Computed values

DFT-r2SCAN predicts that ErYO2Te [P21/m] has a density of states effective mass for electrons of 1.1 m₀, a 300 K effective density of conduction-band states N_C of 2.9e+19 cm^-3, an energy distance from the lowest conduction band to the next of 0.00 eV, an effective mass (holes) of 0.57 m₀, a hole density-of-states effective mass of 2.1 m₀ and a hole effective density of states (Nv) at 300 K of 7.6e+19 cm^-3.

DFT-r2SCAN predicts that BaZrN2 [P4/nmm] has a density of states effective mass for electrons of 1.0 m₀, a 300 K effective density of conduction-band states N_C of 2.6e+19 cm^-3, an energy distance from the lowest conduction band to the next of 0.34 eV, an effective mass (holes) of 0.60 m₀, a hole density-of-states effective mass of 1.8 m₀ and a hole effective density of states (Nv) at 300 K of 6e+19 cm^-3.

r²SCAN+U gives Li5Ni3Ti2O10 [P-1] a density of states effective mass for electrons of 3.0 m₀, a 300 K effective density of conduction-band states N_C of 1.3e+20 cm^-3, a gap to the next-higher conduction band in the same spin channel of 2.35 eV, an exchange splitting between the conduction band minima of the two spin channels of 1.87 eV, an effective mass (holes) of 3.2 m₀ and a hole density-of-states effective mass of 5.3 m₀.

r²SCAN+U predicts that triclinic NaTiSi2O6 has a density of states effective mass for electrons of 13 m₀, a 300 K effective density of conduction-band states N_C of 1.1e+21 cm^-3, a gap to the next-higher conduction band in the same spin channel of 0.06 eV, an effective mass (holes) of 48 m₀, a hole density-of-states effective mass of 18 m₀ and a hole effective density of states (Nv) at 300 K of 1.9e+21 cm^-3.

DFT-r2SCAN gives Sr7H12Br2 [P-6] a density of states effective mass for electrons of 4.1 m₀, a 300 K effective density of conduction-band states N_C of 2.1e+20 cm^-3, an energy distance from the lowest conduction band to the next of 0.07 eV, an effective mass (holes) of 3.4 m₀, a hole density-of-states effective mass of 6.3 m₀ and a hole effective density of states (Nv) at 300 K of 4e+20 cm^-3.

r²SCAN+rVV10 gives Tl2ZrCl5F [I4mm] a density of states effective mass for electrons of 2.2 m₀, a 300 K effective density of conduction-band states N_C of 8.4e+19 cm^-3, an energy distance from the lowest conduction band to the next of 0.47 eV, an effective mass (holes) of 0.94 m₀, a hole density-of-states effective mass of 0.99 m₀ and a hole effective density of states (Nv) at 300 K of 2.5e+19 cm^-3.

DFT-r2SCAN predicts that LiSb4F13 [I-4] has a density of states effective mass for electrons of 3.9 m₀, a 300 K effective density of conduction-band states N_C of 1.9e+20 cm^-3, an energy distance from the lowest conduction band to the next of 0.24 eV, an effective mass (holes) of 9.0 m₀, a hole density-of-states effective mass of 14 m₀ and a hole effective density of states (Nv) at 300 K of 1.3e+21 cm^-3.

r²SCAN+rVV10 predicts that Cs2TlAsBr6 [Fm-3m] has a density of states effective mass for electrons of 1.0 m₀, a 300 K effective density of conduction-band states N_C of 2.5e+19 cm^-3, an energy distance from the lowest conduction band to the next of 0.00 eV, an effective mass (holes) of 0.11 m₀, a hole density-of-states effective mass of 0.098 m₀ and a hole effective density of states (Nv) at 300 K of 7.7e+17 cm^-3.

r²SCAN+rVV10 gives Li2Hf(BO3)2 [P-3] a density of states effective mass for electrons of 3.9 m₀, a 300 K effective density of conduction-band states N_C of 1.9e+20 cm^-3, an energy distance from the lowest conduction band to the next of 0.45 eV, an effective mass (holes) of 3.4 m₀, a hole density-of-states effective mass of 13 m₀ and a hole effective density of states (Nv) at 300 K of 1.1e+21 cm^-3.

r²SCAN+U gives Be3Fe4Si3O12Se [P2] a density of states effective mass for electrons of 22 m₀, a 300 K effective density of conduction-band states N_C of 2.6e+21 cm^-3, a gap to the next-higher conduction band in the same spin channel of 0.00 eV, an effective mass (holes) of 30 m₀, a hole density-of-states effective mass of 14 m₀ and a hole effective density of states (Nv) at 300 K of 1.4e+21 cm^-3.

r²SCAN+rVV10 gives C14H40Si6 [P-1] a density of states effective mass for electrons of 0.71 m₀, a 300 K effective density of conduction-band states N_C of 1.5e+19 cm^-3, an energy distance from the lowest conduction band to the next of 0.82 eV, an effective mass (holes) of 4.5 m₀, a hole density-of-states effective mass of 6.0 m₀ and a hole effective density of states (Nv) at 300 K of 3.7e+20 cm^-3.

r²SCAN+rVV10 gives BaYAgSe3 [P21/m] a density of states effective mass for electrons of 0.61 m₀, a 300 K effective density of conduction-band states N_C of 1.2e+19 cm^-3, an energy distance from the lowest conduction band to the next of 0.33 eV, an effective mass (holes) of 0.88 m₀, a hole density-of-states effective mass of 1.3 m₀ and a hole effective density of states (Nv) at 300 K of 3.6e+19 cm^-3.

r²SCAN+rVV10 predicts that ordered Mg0.5Cd0.5Te [P-4m2] has a density of states effective mass for electrons of 0.16 m₀, a 300 K effective density of conduction-band states N_C of 1.6e+18 cm^-3, an energy distance from the lowest conduction band to the next of 0.98 eV, an effective mass (holes) of 0.77 m₀, a hole density-of-states effective mass of 1.8 m₀ and a hole effective density of states (Nv) at 300 K of 6.2e+19 cm^-3.

r²SCAN+rVV10 predicts that FrGdZnSe3 [Cmcm] has a density of states effective mass for electrons of 1.1 m₀, a 300 K effective density of conduction-band states N_C of 2.7e+19 cm^-3, a gap to the next-higher conduction band in the same spin channel of 0.00 eV, an effective mass (holes) of 0.79 m₀, a hole density-of-states effective mass of 1.4 m₀ and a hole effective density of states (Nv) at 300 K of 4.2e+19 cm^-3.

DFT-r2SCAN predicts that ordered Hf0.875Ti0.125O2 [P1] has a density of states effective mass for electrons of 18 m₀, a 300 K effective density of conduction-band states N_C of 1.9e+21 cm^-3, an energy distance from the lowest conduction band to the next of 0.03 eV, an effective mass (holes) of 2.2 m₀, a hole density-of-states effective mass of 2.6 m₀ and a hole effective density of states (Nv) at 300 K of 1.1e+20 cm^-3.

In experiments on GeS (orthorhombic layered, Pnma), the hole mass is 1.59 m_e (along b, 77 K, ARPES). r²SCAN+rVV10 gives GeS [I4/m] a density of states effective mass for electrons of 2.5 m₀, a 300 K effective density of conduction-band states N_C of 9.8e+19 cm^-3, an energy distance from the lowest conduction band to the next of 0.51 eV, an effective mass (holes) of 1.2 m₀, a hole density-of-states effective mass of 5.5 m₀ and a hole effective density of states (Nv) at 300 K of 3.3e+20 cm^-3.

DFT-r2SCAN predicts that K3YIn2O6 [C2/m] has a density of states effective mass for electrons of 0.37 m₀, a 300 K effective density of conduction-band states N_C of 5.7e+18 cm^-3, an energy distance from the lowest conduction band to the next of 2.91 eV, an effective mass (holes) of 4.0 m₀, a hole density-of-states effective mass of 6.3 m₀ and a hole effective density of states (Nv) at 300 K of 3.9e+20 cm^-3.

DFT-r2SCAN gives AgHf2TeO8 [Cmmm] a density of states effective mass for electrons of 5.5 m₀, a 300 K effective density of conduction-band states N_C of 3.2e+20 cm^-3, a gap to the next-higher conduction band in the same spin channel of 1.58 eV, an effective mass (holes) of 1.3 m₀, a hole density-of-states effective mass of 4.4 m₀ and a hole effective density of states (Nv) at 300 K of 2.4e+20 cm^-3.

r²SCAN+U predicts that Tl4MoF7 [C2/m] has a density of states effective mass for electrons of 2.4 m₀, a 300 K effective density of conduction-band states N_C of 9.1e+19 cm^-3, a gap to the next-higher conduction band in the same spin channel of 0.01 eV, an effective mass (holes) of 21 m₀, a hole density-of-states effective mass of 12 m₀ and a hole effective density of states (Nv) at 300 K of 1.1e+21 cm^-3.

r²SCAN+rVV10 predicts that C24H16Cl4I2N4O4Ru2 [P-1] has a density of states effective mass for electrons of 6.2 m₀, a 300 K effective density of conduction-band states N_C of 3.9e+20 cm^-3, an energy distance from the lowest conduction band to the next of 0.01 eV, an effective mass (holes) of 16 m₀, a hole density-of-states effective mass of 12 m₀ and a hole effective density of states (Nv) at 300 K of 1e+21 cm^-3.

r²SCAN+rVV10 predicts that BrCl [Cmcm] has a density of states effective mass for electrons of 3.5 m₀, a 300 K effective density of conduction-band states N_C of 1.7e+20 cm^-3, an energy distance from the lowest conduction band to the next of 0.00 eV, an effective mass (holes) of 1.7 m₀, a hole density-of-states effective mass of 3.0 m₀ and a hole effective density of states (Nv) at 300 K of 1.3e+20 cm^-3.

DFT-r2SCAN gives Cs2Cu3ZrF12 [R-3m] a density of states effective mass for electrons of 4.1 m₀, a 300 K effective density of conduction-band states N_C of 2e+20 cm^-3, a gap to the next-higher conduction band in the same spin channel of 0.72 eV, an exchange splitting between the conduction band minima of the two spin channels of 0.48 eV, an effective mass (holes) of 12 m₀ and a hole density-of-states effective mass of 7.6 m₀.

r²SCAN+rVV10 predicts that C18H20Ag2N8 [P-1] has a density of states effective mass for electrons of 4.6 m₀, a 300 K effective density of conduction-band states N_C of 2.5e+20 cm^-3, an energy distance from the lowest conduction band to the next of 1.07 eV, an effective mass (holes) of 5.7 m₀, a hole density-of-states effective mass of 8.2 m₀ and a hole effective density of states (Nv) at 300 K of 5.9e+20 cm^-3.

r²SCAN+U gives SrV(PO4)2 [P-1] a density of states effective mass for electrons of 17 m₀, a 300 K effective density of conduction-band states N_C of 1.7e+21 cm^-3, a gap to the next-higher conduction band in the same spin channel of 0.00 eV, an exchange splitting between the conduction band minima of the two spin channels of 0.78 eV, an effective mass (holes) of 7.3 m₀ and a hole density-of-states effective mass of 4.2 m₀.

DFT-r2SCAN predicts that CuMg2(PO4)2 [P-1] has a density of states effective mass for electrons of 15 m₀, a 300 K effective density of conduction-band states N_C of 1.4e+21 cm^-3, a gap to the next-higher conduction band in the same spin channel of 3.38 eV, an exchange splitting between the conduction band minima of the two spin channels of 3.22 eV, an effective mass (holes) of 6.8 m₀ and a hole density-of-states effective mass of 6.4 m₀.

r²SCAN+U gives TlWF6 [P-1] a density of states effective mass for electrons of 10 m₀, a 300 K effective density of conduction-band states N_C of 8.1e+20 cm^-3, a gap to the next-higher conduction band in the same spin channel of 0.01 eV, an exchange splitting between the conduction band minima of the two spin channels of 0.46 eV, an effective mass (holes) of 12 m₀ and a hole density-of-states effective mass of 8.4 m₀.

DFT-r2SCAN gives Na2PdSeS [Cmc21] a density of states effective mass for electrons of 2.0 m₀, a 300 K effective density of conduction-band states N_C of 7.1e+19 cm^-3, an energy distance from the lowest conduction band to the next of 0.25 eV, an effective mass (holes) of 2.0 m₀, a hole density-of-states effective mass of 2.2 m₀ and a hole effective density of states (Nv) at 300 K of 8.2e+19 cm^-3.

r²SCAN+rVV10 gives Tl2SnCl2F4 [C2/m] a density of states effective mass for electrons of 0.86 m₀, a 300 K effective density of conduction-band states N_C of 2e+19 cm^-3, an energy distance from the lowest conduction band to the next of 1.49 eV, an effective mass (holes) of 1.9 m₀, a hole density-of-states effective mass of 5.1 m₀ and a hole effective density of states (Nv) at 300 K of 2.9e+20 cm^-3.

r²SCAN+rVV10 predicts that Ba2Mg2As2O [P63/mmc] has a density of states effective mass for electrons of 0.96 m₀, a 300 K effective density of conduction-band states N_C of 2.4e+19 cm^-3, an energy distance from the lowest conduction band to the next of 0.08 eV, an effective mass (holes) of 0.90 m₀, a hole density-of-states effective mass of 1.5 m₀ and a hole effective density of states (Nv) at 300 K of 4.4e+19 cm^-3.

DFT-r2SCAN gives CsRb3K2F6 [C2/m] a density of states effective mass for electrons of 0.49 m₀, a 300 K effective density of conduction-band states N_C of 8.6e+18 cm^-3, an energy distance from the lowest conduction band to the next of 1.64 eV, an effective mass (holes) of 4.6 m₀, a hole density-of-states effective mass of 22 m₀ and a hole effective density of states (Nv) at 300 K of 2.6e+21 cm^-3.

r²SCAN+U+rVV10 predicts that KCaMnCl6 [C2/c] has a density of states effective mass for electrons of 8.2 m₀, a 300 K effective density of conduction-band states N_C of 5.9e+20 cm^-3, a gap to the next-higher conduction band in the same spin channel of 0.00 eV, an exchange splitting between the conduction band minima of the two spin channels of 2.67 eV, an effective mass (holes) of 15 m₀ and a hole density-of-states effective mass of 6.2 m₀.

DFT-r2SCAN predicts that Nd4GaSbS9 [Aea2] has a density of states effective mass for electrons of 2.2 m₀, a 300 K effective density of conduction-band states N_C of 8.4e+19 cm^-3, an energy distance from the lowest conduction band to the next of 0.00 eV, an effective mass (holes) of 5.7 m₀, a hole density-of-states effective mass of 6.9 m₀ and a hole effective density of states (Nv) at 300 K of 4.5e+20 cm^-3.